Calculated properties

Sc₄CCl₅ (C2/m, monoclinic)
functional: DFT (r2SCAN)
spectral extent of optical hyperbolicity: 1.14 eV
mean imaginary dielectric constant ε₂ due to interband transitions at wavelengths of 800 to 2500 nm: 3.6

orthorhombic barium metaniobate (C222₁, orthorhombic)
functional: hybrid DFT (HSE06)
calculated minimum vertical gap between the valence and conduction bands: 4.50 eV
calculated Eg^SOC: 4.43 eV
measured: band gap 3.77 eV (powder, diffuse reflectance)

CuAu-ordered copper gallium sulfide
functional: DFT-LDA
hole eff. mass (directional harmonic avg.): 0.291 m_0
Voigt–Reuss–Hill shear modulus: 40.24 GPa
Hill Young's modulus EH: 106.1 GPa
C11: 161.9 GPa
C12: 49.35 GPa
measured: CuGaS2 (I-42d): hole mass 0.69 m_e (single crystal, Hall-effect analysis)

CuBi₃O₆ (P2/m, monoclinic)
functional: DFT (r2SCAN)
remark: without LO-TO splitting
highest Γ-point phonon frequency: 598 cm^-1